Computed values

## Li2PdSn (space group F-43m)
r²SCAN results
energy of formation: -0.59 eV/atom

## Yb5Si4 (space group Pnma)
r²SCAN results
energy of formation: -0.71 eV/atom
observed: formation enthalpy = -478.8 kJ/mol, or -0.5514 eV/atom (298 K, Knudsen effusion mass spectrometry and weight loss)

## Cs2Co2PtSe4 (space group Fmmm)
r²SCAN+rVV10 results
energy of formation: -0.71 eV/atom

## G-phase Sc6Ni7Al16
r²SCAN results
energy of formation: -0.64 eV/atom

## CoF2 (space group Pbcn)
r²SCAN+U results
energy of formation: -2.35 eV/atom
observed: CoF2 (P42/mnm): formation enthalpy = -692.9 kJ/mol (298 K)

## corundum-type V2O3 (space group R-3c)
vdW-DF-cx results
energy of formation: -2.42 eV/atom
observed: formation enthalpy = -296 kcal/mol (298 K)

## Al7P2As3Sb2 (space group Cm)
PBEsol results
energy of formation: -0.35 eV/atom

## AgAlSeS (space group Cc)
r²SCAN results
energy of formation: -0.82 eV/atom

## BaTe3 (space group P-421m)
r²SCAN results
energy of formation: -1.07 eV/atom

## BaAgN (space group P42/mmc)
r²SCAN+rVV10 results
energy of formation: -0.29 eV/atom

## CaPtAs (space group I4_1md)
r²SCAN results
energy of formation: -1.15 eV/atom

## C4H7O2N (space group P2_1)
r²SCAN+rVV10 results
energy of formation: -0.37 eV/atom

## Ba4Pt5P5 (space group Cmcm)
r²SCAN results
energy of formation: -1.06 eV/atom

## CsGeSbBr6 (space group P312)
PBEsol results
energy of formation: -1.02 eV/atom

## V2MnFeIr2Al2 (space group P-4m2)
r²SCAN results
energy of formation: -0.58 eV/atom

## GaPTeS3 (space group P1)
r²SCAN+rVV10 results
energy of formation: -0.37 eV/atom